r2SCAN run on Mg2ZnGa [Fm-3m] finished: net magnetic moment = 0.00 μB per atom
PBE run on Zr2ZnGa7 [P4mm], nonmagnetic calculation finished: volume = 18.0 Å³ per atom
r2SCAN+rVV10 run on orthorhombic CaTiO3 [Pnma] finished: volume = 11.1 Å³ per atom [experimental value: volume = 11.18 Å³/atom (298 K, diffraction)]
AM05 run on NaNCO [R3m], biaxial ε∥ = +2%, (11-20) plane finished: energy relative to the unstrained cell = 1.664 meV/atom, mean in-plane stress, positive in tension = 1.113 GPa